Simulation summary

Hf<sub>2</sub>TiP<sub>2</sub> in P4/mbm; r²SCAN; volume 16.2 Å3/atom
SrCa3Sn2O8 in Pm; r²SCAN; mean high-frequency relative permittivity 3.668; directionally averaged long-wavelength refractive index 1.915
AlTi3N2 in P63/mmc, (10-10) surface, ending in 0.5 Al (out of AlTi) over Ti (out of TiN), N (out of TiN), Al0.5Ti (out of AlTi) and TiN; r²SCAN; surface energy per unit area 1.79 J m-2
monolayer InSe on W(100); r²SCAN+rVV10 (remark: the sheet didn't stay whole); unrelaxed separation energy per unit area 5.108 J m-2; height of the monolayer above the substrate surface 1.802 Å; contact work function 4.231 eV; sheet-induced vacuum level shift 0.913 eV
half-Heusler TiPtGe in F-43m, Rh-on-Ge substitution, 1 in 8; B1WC; calculated largest energy gap near the Fermi level 0.296 eV; calculated ε(lowest unoccupied) − ε(highest occupied) 0.000 eV
Y/CdZnTe<sub>2</sub>(001) Schottky junction; r²SCAN; specific interface energy γ<sub>i</sub> -2.21 J m-2
Pb4SnS2Se3 in R3m, Cl substituting for Se (site 3 of 3), 1 in 12; r²SCAN+SOC (remark: doubtful: it includes the strain energy of another functional's geometry); substitutional energy -0.48 eV
NiPtGe2 in P21/m; r²SCAN; NN Ni–Ge separation 2.33 Å; NN Pt–Ge separation 2.49 Å
rock-salt NbC in Fm-3m; the RPA on formation and cohesion (on r²SCAN's orbitals); ΔE<sub>f</sub>^RPA -0.66 eV per atom; cohesive energy in the random-phase approximation 7.69 eV per atom; vs measured: formation enthalpy -140.6 kJ/mol (face-centred cubic), cohesive energy 1570 kJ/mol (B1)
CaNiGa2 in Cmcm; r²SCAN; volume 18.0 Å3/atom; vs measured: volume 18.29 Å³/atom (293 K, diffraction)
CaMg in Pm-3m, spin-orbit: if heavy; r²SCAN; electrical resistivity due to phonon scattering at room temperature in the direction of highest conductivity (r²SCAN plus any spin-orbit coupling correction) 8.22 uOhm cm; ratio of worst-direction to best-direction resistivity in r2SCAN, after any SOC correction 1.00; phonon-limited resistivity at 77 K from the Ziman formula (r2SCAN, including any spin-orbit correction) 1.35 uOhm cm; r2SCAN phonon-limited temperature coefficient of resistivity α at room temperature with any correction for spin-orbit coupling 0.358 % per K; Drude momentum relaxation time of electrons at room temperature in r2SCAN, with any spin-orbit coupling correction included 16.4 fs; Drude plasma energy at the r2SCAN level, with any correction for the spin-orbit interaction 6.02 eV
Hf<sub>6</sub>C<sub>5</sub> in C2/m; r²SCAN; CIELAB lightness L* 72; a* -1; colour coordinate b* 0.00; colour coordinate C* (CIELAB) 1
orthorhombic LuFeO3 in Pnma; r²SCAN+U; maximum phonon frequency 652 cm-1; ⟨ω<sub>ph</sub>⟩ 332 cm-1; Debye temperature θ<sub>D</sub> from the average phonon frequency 637 K; largest phonon band gap 9 cm-1; energy of zero-point lattice vibrations 61.7 meV per atom; c<sub>v</sub> at 298 K 0.353 kJ/(kg K)
In<sub>2</sub>SbN in Pna2<sub>1</sub>; r²SCAN; net magnetization 0.00 μ_B/atom
Hf<sub>2</sub>TaRu<sub>5</sub>B<sub>2</sub> in P4/mbm; r²SCAN; mean atoms-in-molecules (AIM) charge on Hf 1.75 e; mean atoms-in-molecules (AIM) charge on Ta 1.27 e; mean atoms-in-molecules (AIM) charge on Ru -0.82 e; mean atoms-in-molecules (AIM) charge on B -0.35 e
CsSrMnCl6 in C2; r²SCAN+U+rVV10 shifted to the HSE06 gap; calculated excess of the optical onset over the energy gap 0.05 eV; direct-transition absorption onset at α = 10 × 10⁴ cm⁻¹ 2.74 eV; α<sub>dir</sub>(589 nm) 1.4 per μm; maximum theoretical PV efficiency for a 0.5-micrometer-thick absorber (direct absorption only) 10.4 %
BaTmPuO<sub>6</sub> in P-31c; r²SCAN; volume 17.3 Å3/atom
rock-salt PbPo; r²SCAN + SOC (remark: The undoped crystal's own electrons and holes change the coefficient by 10 μV/K or more up to 10¹⁹ per cm³ at 300 K, up to 10²⁰ at 600 K and up to 10²⁰ at 900 K, and the second set's often at heavier doping and lower temperature too. Those values hang on the overlap, and on giving electrons and holes the same relaxation time. r2SCAN can close a real gap. HSE06 gives these bands no gap); intrinsic S at room temperature 63 μV K⁻¹; intrinsic S at 600 K 51 μV K⁻¹; intrinsic S at 900 K 35 μV K⁻¹
Y3ScPd8Cu4 in Immm; r²SCAN; mean density of states in a window of roughly ±0.4 eV centred on E<sub>F</sub> 0.292 states/eV per atom; mixing energy relative to ScPd<sub>2</sub>Cu and YPd<sub>2</sub>Cu in the I4/mmm structure 3.755 meV per atom
Y<sub>2</sub>RuPt<sub>3</sub>Ga<sub>4</sub> in P-4m2; r²SCAN; σ<sub>abs</sub>/V for a small spherical nanoparticle in water at λ = 400–700 nm 20 μm²/μm³; σ<sub>abs</sub>/V for a small spherical nanoparticle in water at λ = 700–1350 nm 5.8 μm²/μm³
AlPO4 in I-4, at 300 K; r²SCAN; median velocity of the phonons responsible for heat conduction 4.3 km s⁻¹
C10H4O4Pb in P-1; r²SCAN + SOC; VB spin splitting 0.00 meV; VB spin-splitting coefficient α 0.00 eV Å; energy separation of the spin-split conduction bands 0.00 meV; conduction-band spin-splitting coefficient α 0.00 eV Å
NaTiSe<sub>2</sub> in R-3m; r²SCAN; reflectivity for light of wavelength 450 nm 28 %; reflectivity for light of wavelength 550 nm 27 %; reflectivity for light of wavelength 633 nm 22 %; reflectivity for light of wavelength 650 nm 21 %
ZnBeS<sub>2</sub> in Pmc2<sub>1</sub>; r²SCAN; hydrostatic pressure coefficient of the energy gap -13.6 meV/GPa; calculated band gap volume deformation potential 1.18 eV; inverse volume compressibility 86.7 GPa
KHgI<sub>3</sub> in Pna2<sub>1</sub>; r²SCAN+rVV10 shifted to the HSE06 gap; refractive index extrapolated to infinite wavelength 2.09; optical dielectric constant 4.37; index of refraction n for 589 nm light 2.22; birefringence in the long-wavelength limit 0.105; double refraction for 589 nm light 0.133; Abbe coefficient 9.2
Ag<sub>2</sub>BiScS<sub>4</sub> in P2/m, holes in the valence band; HSE06 + SOC; highest power factor normalised by the relaxation time at room temperature with a Seebeck coefficient of magnitude no less than 100 microvolts per K 19 ×10¹⁰ W/(m K² s)
ThOsH<sub>6</sub> in R-3m; HISS; calculated lowest direct band-gap energy E<sub>dir</sub> 4.269 eV
FrCo<sub>2</sub>F<sub>6</sub> in Imma; r²SCAN+U; E above hull 0.0 meV per atom; volumetric mass density 5.36 g cm⁻³; heat of formation with spin-orbit effects included -2.476 eV per atom
α-AlF<sub>3</sub>, W at an interstitial site; DD-RSH-CAM (remark: further charges may be stable); (2-/3-) CTL above the VBM 13.24 eV; (2-/3-) CTL below the CBM 2.39 eV
YPd<sub>4</sub>Ga<sub>2</sub>Al in R-3m; r²SCAN; real part of the dielectric function at 633 nm -11; imaginary part of the dielectric function at 633 nm 7.4
LaZnPO in P4/nmm; r²SCAN; K<sub>0</sub> 80 GPa
Cr<sub>3</sub>WO<sub>6</sub> in R-3; r²SCAN+U; volumetric mass density 6.51 g cm⁻³; E<sub>hull</sub> (compound itself excluded from the hull) 112 meV per atom